1. monoclinic KBC9N3F5 [P2_1/c]: DFT (r2SCAN) E above hull 623 meV per atom, E_coh 5.50 eV per atom, ρ 1.74 g cm⁻³
2. orthorhombic VSi2C3 [Cmc2_1], Cmc21 order with 56% unlike pairs: optB86b-vdW (remark: doubtful: it includes the strain energy of another functional's geometry) relative energy taking the Cmc21 atomic ordering with 44% unlike-species pairs as zero 50.22 meV per atom
3. vanadium ditelluride/1L titanium trisulfide contact: r2SCAN+rVV10 unrelaxed work of adhesion 0.304 J/m², interfacial separation d_int 3.534 Å, contact work function 4.811 eV, vacuum level shift on adding the 2D layer 0.276 eV
4. cubic ZnAgSr2 [Fm-3m]: DFT (r2SCAN) mean Sr Bader volume 21.8 Å³, mean Ag Bader volume 38.6 Å³, mean Zn Bader volume 35.8 Å³
5. hexagonal ZnRhY [P-62m]: DFT (r2SCAN) dip position in the reflection spectrum 620 nm, reflectance at the dip 54 %
6. monoclinic AlNa2F6 [P2_1/c]: DFT (r2SCAN) saturation magnetic polarisation J_s 0.098 T, DOS spin polarization at E_F -100 %
7. Fm-3m NiO(100) on Fm-3m MgO(100): r2SCAN+rVV10 separation work 2.73 J/m², shortest interatomic distance across the interface 2.07 Å, potential step due to the interface dipole 0.982 eV
8. rhombohedral Re2SrBa2O9 [R-3m]: DFT (r2SCAN) computed band gap in the presence of spin-orbit coupling 0.00 eV
9. hexagonal ZnO [P6_3mc]: DFT (r2SCAN) shear elastic modulus 41.4 GPa, modulus of elasticity 114 GPa, Poisson's ratio (μ) 0.37, ρ 5.73 g cm⁻³, modulus of hydrostatic compression 150 GPa, universal anisotropy index A^U 0.26 [experiment: ZnO (hexagonal, P63mc): density = 5606 kg/m³ (293 K); ZnO (wurtzite (B4), P63mc): bulk modulus = 136 GPa (powder, 300 K, high-pressure XRD); ZnO (wurtzite, P63mc): Young's modulus = 124 GPa (Voigt average from measured single-crystal stiffnesses); ZnO (zincite, P63mc): shear modulus = 44.2 GPa (polycrystal, 298 K, 99% dense, ultrasonic interferometry), Poisson's ratio = 0.357]
10. trigonal K16Na16HfO48Te15 [P3]: DFT (r2SCAN) ρ 3.78 g cm⁻³, signed distance to the hull of all other phases (positive above) 62 meV per atom, E_coh 3.81 eV per atom
11. monoclinic AgCsTeS3 [P2_1/c], Mg atom occupying an Ag lattice site, 1 in 4: TASK (remark: doubtful) M_tot per cell 0.992 Bohr magnetons
12. thallium indium disulfide (0001) covered by AlInN2(110) [wurtzite (10-10)]: r2SCAN+rVV10 with HSE06 band edges valence band step from TlInS2 to AlInN2 -0.98 eV, conduction band step from TlInS2 to AlInN2 0.75 eV